Computed values

r²SCAN run on BaPtZnGe2 (I-4m2) finished: theoretical E_gap with SO coupling = 0.00 eV
r²SCAN with spin–orbit coupling run on orthorhombic Ti2MnRh3 (#65) finished: Ti orbital moment for magnetization along the c axis = -0.005 Bohr magnetons
MACE-MPA-0 (machine-learned potential) run on orthorhombic Nb8Pt (#69) (remark: without LO-TO splitting) finished: top zone-centre optical mode = 211 cm-1
r²SCAN run on tetragonal MnFe4B2P (#140), neutral P vacancy (VP), P-rich finished: E_form = 2.55 eV
r²SCAN+rVV10 with HSE06 band edges run on TaS2(0001) (P63/mmc)/WS2(0001) (P63/mmc) interface (remark: this method failed a lab check: a barrier's change between two metals on one substrate) finished: n-type barrier height = 1.37 eV, p-type barrier height = 0.137 eV
vdW-DF-C09 run on hexagonal GaAl2C (#194) finished: volume = 13.6 Å^3/atom
r²SCAN run on SrMgPdGa2 (Imm2) finished: zz component of the Sr electric-field-gradient tensor in its principal axis system = 4.31 ×10²¹ V/m², EFG asymmetry parameter η at the Sr site = 0.51, abs(CQ) for Sr = 31.8 MHz, max. NQR freq. (Sr) = 5.19 MHz, zz component of the Mg electric-field-gradient tensor in its principal axis system = -0.46 ×10²¹ V/m², EFG asymmetry parameter η at the Mg site = 0.83
r²SCAN+rVV10 with HSE06 band edges run on Ag(110) (Fm-3m)/ZrO2(110) (Fm-3m) interface (remark: this method failed a lab check: a barrier's change between two metals on one substrate) finished: n-type barrier height = 1.70 eV, p-type barrier height = 3.30 eV
r²SCAN run on BaMg3Ge2 (C2/m) finished: n(Ba 5p) per atom summed over filled states = 6.0, occupied Ba 5p band center relative to the Fermi level = -13.54 eV, n(Ge 4s) per atom summed over filled states = 1.7, occupied Ge 4s band center relative to the Fermi level = -8.06 eV, n(Ge 4p) per atom summed over filled states = 4.3, occupied Ge 4p band center relative to the Fermi level = -1.86 eV
r²SCAN run on cubic sodium antimonate (#227) finished: energy above hull (E_hull) = 40 meV per atom, cohesive energy = 4.18 eV atom⁻¹, D_calc = 4.74 g/cc, SOC-corrected formation energy = -1.740 eV atom⁻¹; vs experiment: NaSbO3 (brizziite, R-3): density 4.82 g/cm³ (specific gravity)
rVV10 run on inverse perovskite Ti3InN, +1% biaxial strain in the (001) plane finished: strain energy per atom = -0.351 meV per atom, mean biaxial stress (tension positive) = 0.546 GPa
r²SCAN+rVV10 shifted to the HSE06 gap run on monoclinic Bi4SnS7 (#11) finished: n (λ = 589 nm, E at 25° to c) = 3.85, nb(589 nm) = 4.38, n(589 nm) at 11° from the a axis = 4.45
r²SCAN run on Sr4Ru3O10 (Cmce) finished: Curie temperature (Tc) = 432 K, magnetic ordering temperature in the mean-field approximation = 743 K, paramagnetic Curie temperature θp = 734 K, magnon bandwidth = 459 meV; vs experiment: Curie temperature 105 K (by magnetisation measurements); Sr4Ru3O10 (Pbam): Curie-Weiss temperature 105 K (in the basal plane, Pauli susceptibility subtracted, field 0.1 T, magnetic susceptibility)
r²SCAN+rVV10 run on rhombohedral tin carbide (#148) finished: D_calc = 5.75 g/cc, decomposition energy (negative if stable) = 71 meV per atom, cohesive energy = 5.52 eV atom⁻¹, DOS(EF) = 0.27 per eV per atom
r²SCAN run on Nb2Rh3In2 (R-3m) finished: real relative permittivity (n² − k²) at 633 nm = 7.6, imaginary permittivity ε″ at 633 nm = 20
HSE run on rhombohedral Ba6SnNb4O18 (#166) finished: theoretical direct band gap = 4.77 eV, theoretical E_gap with SO coupling = 4.76 eV, theoretical lowest direct bandgap including spin-orbit interaction = 4.76 eV
HSE run on orthorhombic La4FeSb2Se10 (#57) finished: theoretical direct band gap = 1.74 eV, theoretical E_gap with SO coupling = 1.74 eV
r²SCAN+U run on RbMnGaF6 (P312) finished: average QTAIM atomic volume of Rb = 27.2 Å³, average QTAIM atomic volume of Mn = 10.5 Å³, average QTAIM atomic volume of Ga = 6.5 Å³, average QTAIM atomic volume of F = 16.2 Å³
r²SCAN run on SbO2 (C2), (110) surface (remark: may be polar) finished: γ_surf = 0.49 J m⁻²
r²SCAN+U shifted to the HSE06 gap run on cubic Li4VF7 (#216) finished: static refractive index n(0) = 1.38, ion-clamped dielectric constant = 1.90, optical constant n at 589 nm = 1.39, reciprocal dispersive power = 77, direct absorption onset at α = 1 μm⁻¹ = 3.83 eV, theoretical optical absorption onset relative to Eg = 0.10 eV
r²SCAN+rVV10 run on monoclinic Ca2SnGeTe4 (#8) finished: modulus of rigidity = 21 GPa, Young modulus = 53 GPa
r²SCAN with HSE06 band edges run on rhombohedral K4Er3ScO8 (#166), Er on the K site (ErK), site 3a at 0 0 0, in the growth that favours it most (remark: further charges may be stable) finished: formation energy in the +2 charge state with the Fermi level at the valence band maximum = -5.29 eV, formation energy in the +1 charge state with the Fermi level at the valence band maximum = -0.94 eV
DD-RSH-CAM with spin-orbit coupling run on sulvanite copper niobium sulfide finished: theoretical bandgap = 3.21 eV
r²SCAN run on Zr3Al (P63/mmc) finished: mean net atomic charge of Zr from Bader analysis = 0.40 e, mean net atomic charge of Al from Bader analysis = -1.19 e
HSE run on orthorhombic BaNiUS3 (#63) finished: theoretical direct band gap = 1.04 eV
r²SCAN run on trigonal CaMg2P2 (#164) finished: average on-site force constant of Ca = 70 N/m, average on-site force constant of Mg = 102 N/m, average on-site force constant of P = 124 N/m
r²SCAN run on monoclinic InIrO4 (#14) finished: ratio of bulk modulus to shear modulus = 2.42, speed of longitudinal sound waves = 6.04 km/s, transverse elastic wave velocity vt = 3.12 km/s, mean acoustic wave velocity = 3.49 km/s, characteristic Debye temperature Θ = 457 K, theoretical minimum κL = 1.3 W/mK
GGA-PBEsol run on monoclinic Fe4CoNi (#10) finished: magnetization M = 2.14 μB/atom
r²SCAN run on rhombohedral Li5Zr3S8 (#166) finished: density of states at the Fermi level = 0.28 per eV per atom
CHGNet 0.3.0+D3(BJ) (machine-learned potential) run on monoclinic ordered CdS0.75Se0.25 (#6), +1.5% shear strain between [100] and [001] finished: strain energy per atom = 0.093 meV per atom, τ = 0.089 GPa
HSE run on α-SnO (P4/nmm), vacancy of Sn next to a vacancy of Sn (remark: v_Sn–v_Sn(-4) may not be converged) finished: association energy for n-type limit, EF = Ec (isolated defects minus complex) = -0.45 eV
r²SCAN run on α-Zr2N2S finished: rate of change of the band gap with pressure = 1.9 meV/GPa, theoretical volumetric deformation potential of the energy gap = -0.32 eV, theoretical volume deformation potential of the minimum direct band gap = -0.81 eV, bulk modulus = 168 GPa